Reported measurements

In the laboratory, CaCO3 (calcite, R-3c, hexagonal axes, Z = 6, powder, precipitated at 50 C, no additive, XRD) shows a cell volume of 369 Å³.
In the laboratory, PrInCu2 (Fm-3m, 16 atoms per cell) shows a cell volume of 310 Å³.
According to lab measurements, LaIr2 (Fd-3m, 24 atoms per cell, diffraction) has a cell volume of 454 Å³.
In the laboratory, Lu5Ni19B6 (P6/mmm, Z = 1, diffraction) shows a cell volume of 363 Å³.
According to lab measurements, UNi2 (MgZn2 type, P63/mmc, 12 atoms per cell, X-ray diffraction) has a cell volume of 174 Å³.
According to lab measurements, NpMo6Se8 (rhombohedral, R-3, Z = 3, hexagonal axes) has a cell volume of 921 Å³.
According to lab measurements, UAs2 (Fe2As type, P4/nmm, 6 atoms per cell, x-ray diffraction) has a cell volume of 127 Å³.
In the laboratory, TmHg (Pm-3m, 2 atoms per cell, diffraction) shows a cell volume of 48 Å³.
According to lab measurements, GaAs (P63mc, 4 atoms per cell, powder) has a cell volume of 90 Å³.
According to lab measurements, PuNi2 (Cu2Mg type, Fd-3m, 24 atoms per cell, Pu-rich, X-ray diffraction) has a cell volume of 364 Å³.
In the laboratory, ZnCr2O4 (zincochromite, spinel type, Fd-3m, Z = 8) shows a cell volume of 583 Å³.
In the laboratory, FeCr2S4 (Fd-3m, Z = 8, 180 K, high-resolution synchrotron powder diffraction) shows a cell volume of 997 Å³.
In the laboratory, Mn4Ta2O9 (trigonal corundum-derived, P-3c1, 30 atoms per cell, 298 K, powder X-ray diffraction) shows a cell volume of 349 Å³.
According to lab measurements, Cs2ZrCl6 (Fm-3m, Z = 4, diffraction) has a cell volume of 1130 Å³.
According to lab measurements, Hg4Pt (Im-3m, Z = 2, diffraction) has a cell volume of 237 Å³.
In the laboratory, Ca (fcc, Fm-3m, 4 atoms per cell) shows a cell volume of 174 Å³.